Simulation summary

formula, symmetry, case, theory, remark, result
CaPdZnSi2, I-4m2, -, r²SCAN, -, electron phonon coupling lambda 0.26; three lowest branches share of lambda 32 %; superconducting temperature 0.00 K; superconducting temperature anisotropic 0.00 K; Sommerfeld coefficient with phonon enhancement 3.9 mJ/(K² mol of formula units); states of both spins at Fermi level 0.26 per eV per atom
Lu2SCl4, "Pnna, orthorhombic", -, "PBEsol ΔSCF, scaled to measurement", -, estimated energy of Ce³⁺'s lowest 4f-5d absorption 3.46 eV
MgHg3Te4, P-43m, -, HSE, -, calculated least direct gap 0.77 eV; calculated band gap with spin-orbit coupling 0.47 eV; calculated least direct gap with spin-orbit coupling 0.47 eV
Ba3As4(010), "Fdd2, orthorhombic", "BaAs-terminated, with BaAs2 beneath", r²SCAN+rVV10, -, surface energy 0.59 J/m²
VRuPd, "Cmc2_1, orthorhombic", -, r²SCAN, -, mean Bader charge (V) 1.16 e; mean Bader charge (Ru) -0.74 e; mean Bader charge (Pd) -0.43 e
Ti4TaIn3, "I4/mmm, tetragonal", -, r²SCAN, "metallic, and in good metals electrons carry most of the heat", bulk over shear modulus 2.35; longitudinal sound speed 4.82 km/s; transverse sound speed 2.51 km/s; mean sound speed 2.81 km/s; Debye temperature 317 K; minimum lattice thermal conductivity 0.79 W/(m K)
BaCrTeO6, "C2, monoclinic", -, r²SCAN and HSE06, -, static dielectric constant 12.5
Ca2Ir5InSi2, "P4/mbm, tetragonal", -, r²SCAN, -, states at the Fermi level per eV per atom of its element (Ca 3d) 0.13; states at the Fermi level per eV per atom of its element (Ir 5d) 0.34; states at the Fermi level per eV per atom of its element (In 5s) 0.035; states at the Fermi level per eV per atom of its element (In 5p) 0.22; states at the Fermi level per eV per atom of its element (Si 3p) 0.12
Tl5AtF8, "I-4, tetragonal", -, r²SCAN, -, electron effective mass 1.50 electron masses
cubic MgAu (110) on orthorhombic Sb2S3 (100), -, -, r²SCAN+rVV10, -, shortest distance across 2.53 Å; interface dipole -0.144 eV
PuRhHg, "Cmcm, orthorhombic", -, r²SCAN, -, mean Bader charge (Pu) 1.32 e; mean Bader charge (Rh) -0.95 e; mean Bader charge (Hg) -0.37 e
Hg3Zn4Se7, "P6_3, hexagonal", "temperature: 900, bands: hse06, carriers: electrons, doping: 19", "AMSET without the carriers' screening of phonons (r²SCAN's bands fitted to HSE06's, with spin-orbit coupling)", -, mobility of electrons at 900 K by AMSET 117 cm²/(V s); mobility of electrons at 900 K by AMSET along the second-best axis 112 cm²/(V s); share of polar phonons in the pure crystal's scattering of electrons at 900 K 97 %; rate at which polar phonons scatter electrons in the pure crystal at 900 K 122.1 per ps; mobility with 10¹⁹ electrons per cm³ at 900 K by AMSET 97 cm²/(V s); conductivity with 10¹⁹ electrons per cm³ at 900 K by AMSET 156 S/cm
CoV3O8, "P1, triclinic", -, HSE, -, calculated least direct gap 2.25 eV
CaLa2ZrO6, "R3, rhombohedral", -, HSE, -, calculated least direct gap 6.13 eV; calculated band gap with spin-orbit coupling 5.96 eV
Ba0.5Sr1.5SiO4, Pnma, random alloy, r²SCAN, "The cell didn't keep the structure that is given, since the atoms of one kind of site moved 0.33 Å together, so its values are those of a distorted form", formation energy -3.28 eV per atom
Pt2SbTe2, "P6_3/mmc, hexagonal", -, r²SCAN+rVV10, -, reflectance (450 nm) 59 %; reflectance (550 nm) 53 %; reflectance (633 nm) 51 %; reflectance (650 nm) 53 %
Al5GaP5As, "P1, triclinic", -, RS-DDH+SOC, -, calculated smallest direct gap 2.246 eV
BeCd4Se5, "I-4, tetragonal", -, PET-OMAD-S (machine-learned potential), -, volume 25.4 Å³ per atom
GaCrF5, "C2/c, monoclinic", -, r²SCAN+U, -, Curie Weiss temperature -4.4 K
PtAg3, Pm-3m, +2% uniaxial strain along [111], r²SCAN, -, lattice constant a 4.063 Å; density 12.85 g/cm³; mean distance to the nearest neighbour 2.848 Å; shortest distance from Pt to its first shell of neighbours 2.848 Å; longest distance from Pt to its first shell of neighbours 2.897 Å; mean transverse strain -0.584 %
Sr2MgPt3Ge4, P-4m2, -, r²SCAN, -, mean Bader charge (Sr) 1.41 e; mean Bader charge (Mg) 1.55 e; mean Bader charge (Pt) -1.25 e; mean Bader charge (Ge) -0.16 e
LaCoGa, P21/c, -, r²SCAN, -, calculated band gap 0.00 eV
CaNb2S6, "C2/m, monoclinic", -, r²SCAN, -, calculated band gap 1.23 eV
LaPt2Sb2, P21/m, -, r²SCAN, -, resistivity times mean free path along worst axis 44.3 ×10⁻¹⁶ Ω m²
ScGa3O6, Pna21, -, "PBE0, of the electrons alone, at long wavelengths", -, refractive index 1.922; birefringence 0.033
C32H20Cl4F6N4NiS2, "P-1, triclinic", -, r²SCAN+rVV10, -, energy above hull 405 meV/atom; cohesive energy 4.99 eV/atom; density 1.70 g/cm³
ZnSc11W12O48, "P1, triclinic", -, r²SCAN+U, -, shear modulus 97 GPa; Young's modulus 251 GPa
La2CuIrO6, "C2/m, monoclinic", -, r²SCAN+U, -, energy above hull 35 meV/atom; density 8.27 g/cm³; formation energy with spin-orbit coupling -2.379 eV/atom
CsDyZnTe3, Cmcm, -, r²SCAN+rVV10, -, isochoric specific heat at 298 K 0.197 J/(g K)
Ca2CuBe2P3, P63/mmc, -, r²SCAN, -, states at the Fermi level per eV per atom of its element (Ca 3d) 0.089; states at the Fermi level per eV per atom of its element (Cu 3d) 0.016; states at the Fermi level per eV per atom of its element (P 3p) 0.018
TaNiP, "Pnma, orthorhombic", -, r²SCAN+SOC, "The undoped crystal's own electrons and holes change the coefficient by 10 μV/K or more up to 10²¹ per cm³ at 300 K, up to 10²¹ at 600 K and up to 10²¹ at 900 K, and the second set's often at heavier doping and lower temperature too. Those values hang on the overlap, and on giving electrons and holes the same relaxation time. r2SCAN can close a real gap. HSE06 gives these bands no gap", "undoped conductivity over relaxation time (c, 300 K) 59 ×10¹⁸ per Ω m s; undoped conductivity over relaxation time (c, 600 K) 75 ×10¹⁸ per Ω m s; undoped conductivity over relaxation time (c, 900 K) 95 ×10¹⁸ per Ω m s"
Pb5SnZnSe7, R3m, -, HSE, -, calculated smallest direct gap 0.843 eV